r2SCAN+rVV10 run on Ba₃Au₄Bi₂ (C2/m) finished: average volume per atom = 31 A^3/atom
r²SCAN run on CsSb₂F₇ (C2/c) finished: average volume per atom = 18 A^3/atom; vs lab value: volume 18.58 Å³/atom (diffraction)
r2SCAN+rVV10 run on TiS₃ (P2₁/m) finished: average volume per atom = 19 A^3/atom; vs lab value: volume 18.12 Å³/atom (293 K, diffraction)
GGA-PBEsol run on Rb₂VBr₂I₄ (I4/mmm) finished: average volume per atom = 36 A^3/atom
r²SCAN run on Pd7In5 (C2/m) finished: average volume per atom = 18 A^3/atom
r²SCAN run on RbNpIrO₆ (Imma) finished: average volume per atom = 16 A^3/atom
GGA-PBEsol run on Zr₂WVC₄ (R3m) finished: average volume per atom = 11 A^3/atom
r2SCAN+D3(BJ) run on C₉H₅F₃MoO₃ (P1), pressurized to 8 GPa finished: average volume per atom = 9 A^3/atom; vs lab value: C9H5F3MoO3 (P1) at ambient pressure: volume 12.06 Å³/atom (123 K, diffraction)
PET-OMat-S (machine-learned potential) run on FeNi₅Al (P4/mmm) (remark: not the ground state) finished: average volume per atom = 12 A^3/atom
r2SCAN+U run on Rb₂SrMnF₆ (Fm3̄m) finished: average volume per atom = 18 A^3/atom
r2SCAN+rVV10 run on Na₄La₂Br₉ (P3̄c1) finished: average volume per atom = 32 A^3/atom
PET-OMat-S (machine-learned potential) run on Mo₂Ru₃Ni (P3m1) finished: average volume per atom = 14 A^3/atom
r2SCAN+U+rVV10 run on Ni(PF₆)₂ (P1̄) finished: average volume per atom = 11 A^3/atom
r²SCAN run on Sc₄AsSeS₂ (P2/m) finished: average volume per atom = 19 A^3/atom
GGA-PBEsol run on CaSnPbTe3 (Imm2) finished: average volume per atom = 32 A^3/atom
r²SCAN run on Mn2Ni5Ge (P4/mmm) finished: average volume per atom = 12 A^3/atom
r²SCAN run on AgHgS (C2/m) finished: average volume per atom = 24 A^3/atom
r²SCAN run on Y12Fe6In (Im-3) finished: average volume per atom = 25 A^3/atom
r2SCAN+U run on Na₃CaMgCr₃Si₈O₂₄ (P2) finished: average volume per atom = 11 A^3/atom
GGA-PBEsol run on Gd₂Ag₂In (P4/mbm) finished: average volume per atom = 24 A^3/atom
GGA-PBEsol run on Ga2S3 (Imm2) finished: average volume per atom = 21 A^3/atom; vs lab value: Ga2S3 (Cc): volume 21.34 Å³/atom (294 K, diffraction)
LDA run on CdHg3ZnTe5 (R3m) finished: average volume per atom = 33 A^3/atom
r2SCAN+rVV10 run on Hg2GeSe4 (I-4) finished: average volume per atom = 26 A^3/atom; vs lab value: volume 25.93 Å³/atom (diffraction)
CHGNet 0.3.0 (machine-learned potential) run on CaRhO₆Br (P312), +2.4% (0001) biaxial strain finished: average volume per atom = 13 A^3/atom